Simulation summary

According to r2SCAN with HSE06 band edges, Hf$_{i}$ in ordered Hf$_{0.75}$Zr$_{0.25}$O$_{2}$ in I-42m (at the chemical potential limit most favorable to the defect) (remark: further charges may be stable) has a formation energy with Fermi level at valence band top (charge +4) of -12.31 eV, a formation energy with Fermi level at valence band top (charge +3) of -8.21 eV, a formation energy with Fermi level at valence band top (charge +2) of -4.30 eV, a formation energy with Fermi level at valence band top (charge +1) of 0.28 eV and a formation energy with Fermi level at valence band top (charge 0) of 4.89 eV. According to r2SCAN with HSE06 band edges, O$_{i}$ in LaV$_{2}$O$_{9}$I in Pbcm (remark: further charges may be stable) has a transition level above valence band (+4/+2) of 1.02 eV, a transition level below conduction band (+4/+2) of 2.93 eV, a transition level above valence band (+2/0) of 1.07 eV, a transition level below conduction band (+2/0) of 2.88 eV, a transition level above valence band (0/-2) of 2.76 eV and a transition level below conduction band (0/-2) of 1.19 eV. At the r2SCAN+rVV10 level, PtTa$_{2}$S$_{7}$ in C2/m shows a mean Bader basin volume (Pt) of 16.4 Å³, a mean Bader basin volume (Ta) of 11.4 Å³ and a mean Bader basin volume (S) of 22.5 Å³. At the r2SCAN+rVV10 level, BaGeSe$_{3}$ in P2$_{1}$/c shows a distance to the next valence band of 0.00 eV. According to r2SCAN shifted to the HSE06 gap, PuBi$_{2}$Li$_{3}$S$_{6}$ in C2/m has a refractive index at long wavelengths of 2.58, an electronic permittivity of 6.65, a refractive index at 589 nm of 2.71, a birefringence at long wavelengths of 0.112, a birefringence at 589 nm of 0.133 and an onset of direct absorption at 1 per μm of 3.48 eV. According to DFT (r2SCAN), Ag2TiI6O18 in R-3 has a hole mass (in the ab plane) of 11 m_e and a hole mass (along c) of 21 m_e. At the DFT (r2SCAN) level, IrSc$_{2}$Ge in P2$_{1}$/m shows an interband ε2 (3 eV) of 14 and an interband ε2 (5 eV) of 12. At the r2SCAN+U+rVV10 level, CoAgNaBr$_{4}$ in I-4 shows a mean Bader charge (Na) of 0.88 e, a mean Bader charge (Ag) of 0.50 e, a mean Bader charge (Co) of 1.09 e and a mean Bader charge (Br) of -0.62 e. At the r2SCAN+rVV10 level, CaSr$_{2}$Se$_{3}$ in Immm shows an electron density of states mass of 0.95 m_e, an effective density of conduction states at 300 K of 2.3e+19 per cm³, a distance to the next conduction band of 0.63 eV, a hole mass of 0.80 m_e, a hole density of states mass of 1.5 m_e and an effective density of valence states at 300 K of 4.4e+19 per cm³. According to DFT (r2SCAN), GaCd$_{2}$AgO$_{4}$ in I-42m has a volume of 14.8 Å³ per atom. At the DFT (r2SCAN) level, SrLa$_{4}$Pb$_{2}$GeBi(13-1) surface in C2/m shows a surface energy of 0.86 J/m². At the rev-vdW-DF2 level, SiSe$_{2}$ (silicon diselenide) in Ibam (uniaxial strain ε = -1.5% along [100]) (remark: doubtful: it relaxed to a cell whose proportions differ from the given one's by over 8%) shows a mean electron mass of 0.58 electron masses. At the hybrid DFT (HSE06) level, Cd$_{5}$FeY in P4/mmm (+1.6% (110) biaxial strain, out-of-plane dimension fixed) (remark: not the ground state) shows a computed band gap of 0.00 eV. According to hybrid DFT (HSE06), IrPt2Al2 in P-3m1 has a lowest optical phonon at the zone centre (negative if imaginary) of 125.1 cm⁻¹. At the hybrid DFT (HSE06) level, Cr$_{7}$C$_{3}$ (heptachromium tricarbide) in Pnma shows a volume of 11.0 Å³ per atom. When Cr7C3 (Pnma) is measured, the volume is 9.63 Å³/atom (diffraction). At the PBEsol+DMFT level, MnB2 in P6/mmm shows a largest lasting moment of a d shell in the paramagnet of 1.593 μB and a largest instantaneous moment of a d shell of 2.351 μB.